Calculated properties

Task: estimate the the Hubbard-I limit (on PBEsol, with multiplets scaled to measurement) result for Na5EuO4 [P-42m, #111].
Answer: ΔCT (occupied bands → 4f states) 2.85 eV and lanthanide valence in the Hubbard-I approximation 3